At the r2SCAN meta-GGA level, Y4PtIn [F-43m] shows a modulus of rigidity of 28.8 GPa, a tensile modulus of 75.6 GPa, a Poisson ratio of 0.31, a mass density of 6.77 g/cm³, a modulus of hydrostatic compression of 66.4 GPa and an A^U of 0.00.
According to r2SCAN+rVV10 with HSE06 band edges, PbSb2O6 (10-11) (P-31m) on SrSb2O6 (10-11) (P-31m) has a valence band offset E_v(PbSb2O6) − E_v(SrSb2O6) of 1.60 eV and a conduction band offset E_c(PbSb2O6) − E_c(SrSb2O6) of -0.0436 eV.
At the r2SCAN meta-GGA level, Mg9Si5 [R-3c] shows a ħω_p of 0.77 eV, a v_F,rms of 3.21 ×10⁵ m/s, a λ × ρ_0 of 295 ×10⁻¹⁶ Ω m², a min. plasma freq. of 0.51 eV, a largest principal plasma frequency of 1.11 eV and a ρλ product along the best axis of 161 ×10⁻¹⁶ Ω m².
According to r2SCAN+SOC, hole carriers in magnesium indium selenide [R-3m] (remark: The undoped crystal's own electrons and holes change the coefficient by 10 μV/K or more up to 10¹⁹ per cm³ at 900 K, and the second set's often at heavier doping and lower temperature too. Those values, of which some even have their sign reversed, hang on the gap, and on giving electrons and holes the same relaxation time. r2SCAN usually makes a gap too narrow. HSE06 gives these bands a gap of 1.17 eV) has a maximum power factor divided by relaxation time at 300 K of 6.7 ×10¹⁰ W/(m K² s), a maximum power factor divided by relaxation time at 600 K of 21 ×10¹⁰ W/(m K² s) and a maximum power factor divided by relaxation time at 900 K of 37 ×10¹⁰ W/(m K² s).
At the HSEsol level, Ru2VGe [Fm-3m] shows an E_f of -0.69 eV atom⁻¹.
According to r2SCAN meta-GGA, Zr6CoSn2 [P-62m] has a wavelength of the reflectance dip of 390 nm and a minimum reflectance of the dip of 44 %.
At the r2SCAN meta-GGA level, PrCr4Al8 [I4/mmm] shows a density of states at the Fermi level of 0.27 per eV per atom.
At the r2SCAN+rVV10 level, an AgAuF4 (110) (I4/mcm)/SrN2O6 (110) (Pa-3) junction shows an ideal work of separation (W_sep) of 0.407 J m-2, a shortest distance across the interface of 2.28 Å and a potential step due to the interface dipole of -0.423 eV.
At the HSE06+SOC level, hole carriers in barium indium oxide [P4/mmm] shows a Seebeck coefficient α for a doping density of 1e+18/cm³ at 300 K of 582 uV/K, a Seebeck coefficient α for a doping density of 1e+19/cm³ at 300 K of 384 uV/K, a Seebeck coefficient α for a doping density of 1e+20/cm³ at 300 K of 191 uV/K and a Seebeck coefficient α for a doping density of 1e+21/cm³ at 300 K of 49 uV/K.
According to HSE06+SOC, MgCd3O4 [Cmmm] has an undoped thermopower S at 900 K with relaxation time inversely proportional to the DOS of -714 uV/K.
According to a learned potential, at 300 K with vibrations, on a structure that the potential relaxed and DFT didn't, YPtAsO6 [P312] has a V(300 K) from an ML potential including phonons of 11.72 Å³/atom.
According to r2SCAN+U, CsVMoF6 [Imma] has a hole effective mass along the a axis of 2.1 m0.
At the r2SCAN+rVV10 level, GeSbAsTe5 [Pnma] shows a cell volume per atom of 33.0 Å³/atom.
At the r2SCAN+rVV10 level, a (111) slab of spinel Y2CdS4 [Fd-3m] (half a layer of Y termination above Cd) shows a calculated surface gap of 1.35 eV.
At the optB88-vdW level, zirconium monosulfide [P4/nmm] ((110) in-plane biaxial strain of -1.6%) shows a cell volume per atom of 17.6 Å³/atom. In experiments on unstrained ZrS (P4/nmm), the volume is 19.88 Å³/atom (diffraction).
According to HSE03, Ga3Ge [Fm-3m] has a cell volume per atom of 18.7 Å³/atom.
According to r2SCAN meta-GGA, Cr3Ga on a ZnO (0001) substrate has an interface energy per unit area of 2.05 J m-2.
At the GLLB-SC level, BaCaMgTe3 [Cmcm] ((100) in-plane biaxial strain of -3%) shows a calculated band gap of 2.80 eV.
According to PET-OMat-S (machine-learned potential), Nb3FeCu [Fmmm] has an E_f of 0.15 eV atom⁻¹.
At the r2SCAN+rVV10 level, HgRe2O8 [P-3] shows a Bader volume averaged over Hg sites of 17.4 Å^3, a Bader volume averaged over Re sites of 12.2 Å^3 and a Bader volume averaged over O sites of 17.4 Å^3.
At the r2SCAN meta-GGA level, Sc2Co2Ga [Immm] shows a bulk modulus of 115 GPa.
At the r2SCAN+U level, CuMgVO4 [Cmcm] shows a mass density of 4.35 g/cm³ and an energy relative to competing phases of 5 meV per atom.
At the AM05 level, CaLi2As2 [P-3m1] (same cell size and shape as CaCu2As2) shows a calculated band gap of 0.00 eV.
According to r2SCAN+SOC, MgScNi [Cmcm] has an electronic density of states near the Fermi level (within about 0.2 eV) of 0.677 states/eV per atom.